First-principles data

Au1 Mg1 Pt1 Zn1 (F-43m, No. 216) by DFT-r2SCAN → E_above_hull 56 meV/atom, atomization energy per atom 3.64 eV atom⁻¹, N(E<sub>F</sub>) 0.29 per eV per atom, bare linear specific-heat coefficient γ<sub>b</sub> 2.76 mJ/(mol K²), crystal density 12.87 g/cm³, E<sub>form</sub> (SOC) -0.546 eV atom⁻¹
BaLaCu2Si2 (P-3m1) by DFT-r2SCAN → E_above_hull 39 meV/atom, atomization energy per atom 4.35 eV atom⁻¹, N(E<sub>F</sub>) 0.34 per eV per atom, bare linear specific-heat coefficient γ<sub>b</sub> 4.80 mJ/(mol K²), crystal density 5.45 g/cm³
Cu1 Mn3 Pd12 (P4/mmm, No. 123) by DFT-r2SCAN → E_above_hull 9 meV/atom, atomization energy per atom 4.21 eV atom⁻¹, N(E<sub>F</sub>) 0.88 per eV per atom, bare linear specific-heat coefficient γ<sub>b</sub> 33.4 mJ/(mol K²), crystal density 10.64 g/cm³
PuGa2 (P6/mmm) by DFT-r2SCAN → E_above_hull 0.0 meV/atom, atomization energy per atom 3.51 eV atom⁻¹, N(E<sub>F</sub>) 0.75 per eV per atom, bare linear specific-heat coefficient γ<sub>b</sub> 5.31 mJ/(mol K²), crystal density 10.46 g/cm³, E<sub>form</sub> (SOC) -0.526 eV atom⁻¹; vs experiment: density 9.77 g/cm³ (AlB2 type, X-ray), formation enthalpy -189.9 kJ/mol, or -0.6562 eV/atom (solution calorimetry)
Ag1 La2 Mg4 Rh1 (Amm2, No. 38) by DFT-r2SCAN → E_above_hull 0.0 meV/atom, atomization energy per atom 3.24 eV atom⁻¹, N(E<sub>F</sub>) 0.52 per eV per atom, bare linear specific-heat coefficient γ<sub>b</sub> 9.76 mJ/(mol K²), crystal density 5.01 g/cm³
Ir2 La1 Zn1 Zr1 (I-4m2, No. 119) by DFT-r2SCAN → E_above_hull 56 meV/atom, atomization energy per atom 5.82 eV atom⁻¹, N(E<sub>F</sub>) 0.49 per eV per atom, bare linear specific-heat coefficient γ<sub>b</sub> 5.80 mJ/(mol K²), crystal density 11.01 g/cm³, E<sub>form</sub> (SOC) -0.736 eV atom⁻¹
Pt1 Se1 Y2 (R3m, No. 160) by r2SCAN+rVV10 → E_above_hull 116 meV/atom, atomization energy per atom 5.97 eV atom⁻¹, N(E<sub>F</sub>) 0.29 per eV per atom, bare linear specific-heat coefficient γ<sub>b</sub> 2.72 mJ/(mol K²), crystal density 7.61 g/cm³, E<sub>form</sub> (SOC) -1.577 eV atom⁻¹
Ag2 Au3 Pd1 (P2<sub>1</sub>/m, No. 11) by DFT-r2SCAN → E_above_hull 1 meV/atom, atomization energy per atom 3.46 eV atom⁻¹, N(E<sub>F</sub>) 0.28 per eV per atom, bare linear specific-heat coefficient γ<sub>b</sub> 4.02 mJ/(mol K²), crystal density 14.92 g/cm³, E<sub>form</sub> (SOC) -0.107 eV atom⁻¹
C3 Cr2 Ga3 Sc4 (C2/c, No. 15) by DFT-r2SCAN → E_above_hull 44 meV/atom, atomization energy per atom 5.06 eV atom⁻¹, N(E<sub>F</sub>) 0.31 per eV per atom, bare linear specific-heat coefficient γ<sub>b</sub> 8.8 mJ/(mol K²), crystal density 5.07 g/cm³
Al1 Au4 Mg1 Sc2 (R-3m, No. 166) by DFT-r2SCAN → E_above_hull 31 meV/atom, atomization energy per atom 4.14 eV atom⁻¹, N(E<sub>F</sub>) 0.43 per eV per atom, bare linear specific-heat coefficient γ<sub>b</sub> 8.16 mJ/(mol K²), crystal density 10.73 g/cm³, E<sub>form</sub> (SOC) -0.780 eV atom⁻¹
Cu1 Pd1 Pt1 Sn1 (F-43m, No. 216) by DFT-r2SCAN → E_above_hull 54 meV/atom, atomization energy per atom 4.60 eV atom⁻¹, N(E<sub>F</sub>) 0.37 per eV per atom, bare linear specific-heat coefficient γ<sub>b</sub> 3.52 mJ/(mol K²), crystal density 12.95 g/cm³, E<sub>form</sub> (SOC) -0.345 eV atom⁻¹
Ag1 Au3 Mg2 (C2/m, No. 12) by DFT-r2SCAN → E_above_hull 74 meV/atom, atomization energy per atom 3.13 eV atom⁻¹, N(E<sub>F</sub>) 0.24 per eV per atom, bare linear specific-heat coefficient γ<sub>b</sub> 3.48 mJ/(mol K²), crystal density 11.75 g/cm³, E<sub>form</sub> (SOC) -0.373 eV atom⁻¹
C2 Ca1 Fe1 Ir1 (Cm, No. 8) by DFT-r2SCAN → E_above_hull 395 meV/atom, atomization energy per atom 5.67 eV atom⁻¹, N(E<sub>F</sub>) 0.23 per eV per atom, bare linear specific-heat coefficient γ<sub>b</sub> 2.65 mJ/(mol K²), crystal density 7.69 g/cm³, E<sub>form</sub> (SOC) 0.155 eV atom⁻¹
Ge1 Ta2 Zn3 (P6<sub>3</sub>/mmc, No. 194) by DFT-r2SCAN → E_above_hull 60 meV/atom, atomization energy per atom 4.19 eV atom⁻¹, N(E<sub>F</sub>) 0.25 per eV per atom, bare linear specific-heat coefficient γ<sub>b</sub> 3.48 mJ/(mol K²), crystal density 11.89 g/cm³, E<sub>form</sub> (SOC) -0.156 eV atom⁻¹
lutetium monosilicide (LuSi) (Cmcm, No. 63) by DFT-r2SCAN → E_above_hull 0.0 meV/atom, atomization energy per atom 5.35 eV atom⁻¹, N(E<sub>F</sub>) 0.42 per eV per atom, bare linear specific-heat coefficient γ<sub>b</sub> 1.98 mJ/(mol K²), crystal density 8.50 g/cm³; vs experiment: density 8.461 g/cm³ (X-ray)
Fe1 Ni2 Rh1 (P4/mmm, No. 123) by DFT-r2SCAN → E_above_hull 0.0 meV/atom, atomization energy per atom 4.99 eV atom⁻¹, N(E<sub>F</sub>) 0.42 per eV per atom, bare linear specific-heat coefficient γ<sub>b</sub> 4.00 mJ/(mol K²), crystal density 9.65 g/cm³
BaAgAlGe2 (I-4m2) by DFT-r2SCAN → E_above_hull 57 meV/atom, atomization energy per atom 3.63 eV atom⁻¹, N(E<sub>F</sub>) 0.21 per eV per atom, bare linear specific-heat coefficient γ<sub>b</sub> 2.50 mJ/(mol K²), crystal density 6.11 g/cm³
Ni2 Th1 Zn1 (R-3m, No. 166) by DFT-r2SCAN → E_above_hull 0.0 meV/atom, atomization energy per atom 4.60 eV atom⁻¹, N(E<sub>F</sub>) 0.50 per eV per atom, bare linear specific-heat coefficient γ<sub>b</sub> 4.68 mJ/(mol K²), crystal density 10.1 g/cm³, E<sub>form</sub> (SOC) -0.438 eV atom⁻¹
Pt2PdIn (P4/mmm) by DFT-r2SCAN → E_above_hull 5 meV/atom, atomization energy per atom 4.92 eV atom⁻¹, N(E<sub>F</sub>) 0.84 per eV per atom, bare linear specific-heat coefficient γ<sub>b</sub> 7.96 mJ/(mol K²), crystal density 15.75 g/cm³, E<sub>form</sub> (SOC) -0.430 eV atom⁻¹
ZrCuSiP (P4/nmm) by DFT-r2SCAN → E_above_hull 18 meV/atom, atomization energy per atom 5.20 eV atom⁻¹, N(E<sub>F</sub>) 0.14 per eV per atom, bare linear specific-heat coefficient γ<sub>b</sub> 1.32 mJ/(mol K²), crystal density 5.83 g/cm³
Au1 Cu1 In1 Y1 (F-43m, No. 216) by DFT-r2SCAN → E_above_hull 98 meV/atom, atomization energy per atom 4.01 eV atom⁻¹, N(E<sub>F</sub>) 0.35 per eV per atom, bare linear specific-heat coefficient γ<sub>b</sub> 3.24 mJ/(mol K²), crystal density 9.84 g/cm³, E<sub>form</sub> (SOC) -0.564 eV atom⁻¹
Au1 Ba1 Si1 (P-6m2, No. 187) by DFT-r2SCAN → E_above_hull 48 meV/atom, atomization energy per atom 4.04 eV atom⁻¹, N(E<sub>F</sub>) 0.64 per eV per atom, bare linear specific-heat coefficient γ<sub>b</sub> 4.53 mJ/(mol K²), crystal density 7.37 g/cm³, E<sub>form</sub> (SOC) -0.684 eV atom⁻¹
Ca1 Ni2 Sn2 (I4/mmm, No. 139) by DFT-r2SCAN → E_above_hull 54 meV/atom, atomization energy per atom 3.94 eV atom⁻¹, N(E<sub>F</sub>) 0.60 per eV per atom, bare linear specific-heat coefficient γ<sub>b</sub> 7.10 mJ/(mol K²), crystal density 6.46 g/cm³, E<sub>form</sub> (SOC) -0.361 eV atom⁻¹
Ca1 La2 P1 (R-3m, No. 166) by r2SCAN+rVV10 → E_above_hull 61 meV/atom, atomization energy per atom 4.41 eV atom⁻¹, N(E<sub>F</sub>) 0.39 per eV per atom, bare linear specific-heat coefficient γ<sub>b</sub> 3.72 mJ/(mol K²), crystal density 3.99 g/cm³
Al1 Cr2 Fe1 (Immm, No. 71) by DFT-r2SCAN → E_above_hull 156 meV/atom, atomization energy per atom 3.81 eV atom⁻¹, N(E<sub>F</sub>) 0.45 per eV per atom, bare linear specific-heat coefficient γ<sub>b</sub> 4.28 mJ/(mol K²), crystal density 6.23 g/cm³
Au7 Ga2 In2 (C2/m, No. 12) by DFT-r2SCAN → E_above_hull 15 meV/atom, atomization energy per atom 3.30 eV atom⁻¹, N(E<sub>F</sub>) 0.25 per eV per atom, bare linear specific-heat coefficient γ<sub>b</sub> 6.5 mJ/(mol K²), crystal density 13.22 g/cm³, E<sub>form</sub> (SOC) -0.179 eV atom⁻¹
YZrFe4 (F-43m) by DFT-r2SCAN → E_above_hull 34 meV/atom, atomization energy per atom 4.82 eV atom⁻¹, N(E<sub>F</sub>) 0.31 per eV per atom, bare linear specific-heat coefficient γ<sub>b</sub> 4.44 mJ/(mol K²), crystal density 7.09 g/cm³
NpB2C (R-3m) by DFT-r2SCAN → E_above_hull 0.0 meV/atom, atomization energy per atom 6.60 eV atom⁻¹, N(E<sub>F</sub>) 0.33 per eV per atom, bare linear specific-heat coefficient γ<sub>b</sub> 3.08 mJ/(mol K²), crystal density 9.88 g/cm³, E<sub>form</sub> (SOC) -0.500 eV atom⁻¹
Al3 Nb1 Ti6 (P2<sub>1</sub>/m, No. 11) by DFT-r2SCAN → E_above_hull 59 meV/atom, atomization energy per atom 4.81 eV atom⁻¹, N(E<sub>F</sub>) 0.78 per eV per atom, bare linear specific-heat coefficient γ<sub>b</sub> 18.3 mJ/(mol K²), crystal density 4.58 g/cm³
Pd4 Sb12 Sr1 (Im-3, No. 204) by r2SCAN+rVV10 → E_above_hull 50 meV/atom, atomization energy per atom 3.48 eV atom⁻¹, N(E<sub>F</sub>) 0.60 per eV per atom, bare linear specific-heat coefficient γ<sub>b</sub> 24.1 mJ/(mol K²), crystal density 7.56 g/cm³, E<sub>form</sub> (SOC) -0.339 eV atom⁻¹
La4 O1 Zn2 (I4/mmm, No. 139) by DFT-r2SCAN → E_above_hull 40 meV/atom, atomization energy per atom 4.11 eV atom⁻¹, N(E<sub>F</sub>) 0.41 per eV per atom, bare linear specific-heat coefficient γ<sub>b</sub> 6.86 mJ/(mol K²), crystal density 6.18 g/cm³
Nb2RuAu (I4/mmm) by DFT-r2SCAN → E_above_hull 48 meV/atom, atomization energy per atom 5.84 eV atom⁻¹, N(E<sub>F</sub>) 0.76 per eV per atom, bare linear specific-heat coefficient γ<sub>b</sub> 7.12 mJ/(mol K²), crystal density 12.3 g/cm³, E<sub>form</sub> (SOC) -0.227 eV atom⁻¹